crystal, space group, system, theory, result, experimental value
Ti₃Mo₂Si₃N, P6₃/mcm, -, "PBEsol, quasi-harmonic to first order, at constant pressure, with the electrons' part, if any", Cp at 300 K (PBEsol) 192.6 J/(mol K), -
LiZnSiPN₄, I-4, element: N, "a learned potential, harmonic, on a structure that the potential relaxed and DFT didn't", "ω_upper/ω_lower of the lowest phonon gap (MLIP, 1 if none) 1.04; zero-point vibrational energy (ZPVE) from a machine-learning interatomic potential 102.8 meV/atom; vibrational entropy at 298 K from a machine-learning potential 89.6 J/(mol K); N-projected average phonon frequency ⟨ω⟩ (ML potential) 667 1/cm; MLIP-predicted per-axis RMS thermal displacement of N atoms at 298 K 0.061 angstrom", -
SiGe7, P-43m, -, DFT (PBE), mean coefficient of linear thermal expansion at T = 300 K 6.691 ppm/K; mode-averaged Grüneisen parameter at T = 300 K 0.781; constant-pressure heat capacity at 300 K 183.92 J/(mol K); entropy at 298.15 K 249.44 J/(mol K), -
ScRu₂Si₂, I4/mmm, element: Sc, "a learned potential, harmonic, at constant volume, on a structure that the potential relaxed and DFT didn't", harmonic vibrational heat capacity at T = 298 K using a machine-learning force field (MLFF) 108.0 J/(mol K), -
Zr₂CuSb₃, P-4m2, -, "a learned potential, quasi-harmonic to first order, at constant pressure, on a structure that the potential relaxed and DFT didn't", heat capacity at constant pressure at 300 K by a learned potential 146.4 J/(mol K), -
Rh4Pt2Al7, R-3m, -, "PBEsol, quasi-harmonic to first order, at constant pressure", Cp at 300 K (PBEsol) 298 J/(mol K), -
defect chalcopyrite cadmium aluminum selenide (CdAl2Se4), I-4, -, "a learned potential, harmonic, at constant volume, on a structure that the potential relaxed and DFT didn't", harmonic vibrational heat capacity at T = 298 K using a machine-learning force field (MLFF) 158.9 J/(mol K), -
ErGa₂, Imma, -, "a learned potential, quasi-harmonic to first order, at constant pressure, on a structure that the potential relaxed and DFT didn't", heat capacity at constant pressure at 300 K by a learned potential 73.8 J/(mol K), -
YTaSe₄, P2/c, -, DFT (PBEsol), frequency of the lowest Γ-point optical mode (negative values denote imaginary frequencies) 42.72 1/cm; mean coefficient of linear thermal expansion at T = 300 K 7.817 ppm/K; mode-averaged Grüneisen parameter at T = 300 K 0.960; constant-pressure heat capacity at 300 K 144.24 J/(mol K); entropy at 298.15 K 232.92 J/(mol K), -
YWN₃, Ama2, temperature: 300, "self-consistent phonons (a learned potential corrected by PBEsol, on DFT's structure as the potential relaxed it when warm)", "SCPH phonon entropy at 300 K using a machine-learned potential corrected to PBEsol 91.5 J/(mol K); dynamical stabilization temperature (SCPH, PBEsol-corrected potential) 0.0 K", -
NaInS₂, R-3m, -, DFT (PBEsol), frequency of the lowest Γ-point optical mode (negative values denote imaginary frequencies) 125.2 1/cm; mean coefficient of linear thermal expansion at T = 300 K 17.98 ppm/K; in-plane (⊥ c) coefficient of linear thermal expansion at 300 K 14.59 ppm/K; c-axis coefficient of thermal expansion (CTE) at 300 K 24.77 ppm/K; mode-averaged Grüneisen parameter at T = 300 K 1.448; constant-pressure heat capacity at 300 K 95.56 J/(mol K), -
SrRhGa, P4/nmm, -, "PBEsol, harmonic", edge ratio ν_high/ν_low of the lowest-frequency vibrational band gap calculated with PBEsol (1 if no gap opens) 1.1; E_ZPE from PBEsol phonons 25.6 meV/atom; harmonic lattice entropy at 298 K from PBEsol phonons 114.0 J/(mol K), -
ordered Sr₁.₅Ca₀.₅Pt, P-4m2, -, "PBEsol, harmonic", "edge ratio ν_high/ν_low of the lowest-frequency vibrational band gap calculated with PBEsol (1 if no gap opens) 1; E_ZPE from PBEsol phonons 18.5 meV/atom; harmonic lattice entropy at 298 K from PBEsol phonons 138.0 J/(mol K); constant-volume heat capacity at 298 K (PBEsol, harmonic approximation) 73.2 J/(mol K)", -
Ag2GaTe2Br, I-4m2, element: Ag, "a learned potential, harmonic, at constant volume, on a structure that the potential relaxed and DFT didn't", harmonic vibrational heat capacity at T = 298 K using a machine-learning force field (MLFF) 145.2 J/(mol K), -
LiSrN, P4₂/mmc, -, "r2SCAN, harmonic", "upper-to-lower edge frequency ratio of the lowest phonon band gap (r2SCAN, 1 if no gap) 1.22; maximum phonon frequency (r2SCAN) 647 1/cm; lowest Γ-point optical phonon wavenumber from r2SCAN (negative values denote imaginary modes) 118 1/cm; r2SCAN harmonic phonon heat capacity at 298 K 62.1 J/(mol K); mean vibration frequency of strontium atoms with the r²SCAN meta-GGA 133 1/cm; square root of the one-axis MSD of strontium atoms at 298 K calculated with the r²SCAN functional 0.09 angstrom", -
SrSnSiO₅, C2/c, -, "PBEsol, quasi-harmonic to first order, at constant pressure", Cp at 300 K (PBEsol) 145.6 J/(mol K), -
α-LiAlO2, R-3m, -, "PBEsol, quasi-harmonic to first order, at constant pressure, with the electrons' part, if any", Cp at 300 K (PBEsol) 70.8 J/(mol K), "heat capacity 67.83 J/(mol K) (α, 298.15 K)"
KAgTe, P6₃/mmc, element: Ag, "PET-OMAD, harmonic (on a structure that the potential relaxed and DFT didn't)", "ω_upper/ω_lower of the lowest phonon gap (MLIP, 1 if none) 1; zero-point vibrational energy (ZPVE) from a machine-learning interatomic potential 16.8 meV/atom; vibrational entropy at 298 K from a machine-learning potential 146.7 J/(mol K); harmonic vibrational heat capacity at T = 298 K using a machine-learning force field (MLFF) 73.5 J/(mol K); Ag-projected average phonon frequency ⟨ω⟩ (ML potential) 84 1/cm; MLIP-predicted per-axis RMS thermal displacement of Ag atoms at 298 K 0.153 angstrom", -
Rb2NaGdCl6, I4/m, -, "harmonic phonons (r2SCAN+rVV10, with PBEsol's Born charges)", "upper-to-lower edge frequency ratio of the lowest phonon band gap (r2SCAN, 1 if no gap) 1.08; zero-point energy (ZPE) calculated with r2SCAN 23.0 meV/atom; r2SCAN vibrational entropy at 298 K 441 J/(mol K); r2SCAN harmonic phonon heat capacity at 298 K 240 J/(mol K)", -
HfGeSi, Cmcm, element: Ge, "PET-OMAD, harmonic (on a structure that the potential relaxed and DFT didn't)", "ω_upper/ω_lower of the lowest phonon gap (MLIP, 1 if none) 1; zero-point vibrational energy (ZPVE) from a machine-learning interatomic potential 35.5 meV/atom; vibrational entropy at 298 K from a machine-learning potential 91.8 J/(mol K); harmonic vibrational heat capacity at T = 298 K using a machine-learning force field (MLFF) 69.0 J/(mol K); Ge-projected average phonon frequency ⟨ω⟩ (ML potential) 179 1/cm; MLIP-predicted per-axis RMS thermal displacement of Ge atoms at 298 K 0.078 angstrom", -
ThTcPO, P4/nmm, -, "PBEsol, quasi-harmonic to first order, at constant pressure", Cp at 300 K (PBEsol) 89.6 J/(mol K), -
infinite-layer SrCuO₂, P4/mmm, -, "PBEsol, harmonic", "harmonic lattice entropy at 298 K from PBEsol phonons 98.4 J/(mol K); min ωph(q) over cell-doubling q (PBEsol, < 0 if imaginary) 91 1/cm; highest Γ-point phonon frequency without LO-TO splitting (PBEsol) 518 1/cm; ⟨ωph⟩ from PBEsol 254 1/cm; E_ZPE from PBEsol phonons 47.3 meV/atom; edge ratio ν_high/ν_low of the lowest-frequency vibrational band gap calculated with PBEsol (1 if no gap opens) 1", "SrCuO2 (Cmcm): highest zone-centre phonon 580 cm⁻¹ (single crystal, polarized far-infrared reflectivity fit)"
ordered Sc₀.₇₅In₀.₂₅N, I4/mmm, -, DFT (PBEsol), mean coefficient of linear thermal expansion at T = 300 K 8.676 ppm/K; in-plane (⊥ c) coefficient of linear thermal expansion at 300 K 8.629 ppm/K; c-axis coefficient of thermal expansion (CTE) at 300 K 8.768 ppm/K; constant-pressure heat capacity at 300 K 39.74 J/(mol K); entropy at 298.15 K 35.82 J/(mol K), -
Tb₂W₂C₃, C2/m, -, "PBEsol, quasi-harmonic to first order, at constant pressure, with the electrons' part, if any", Cp at 300 K (PBEsol) 139.3 J/(mol K), -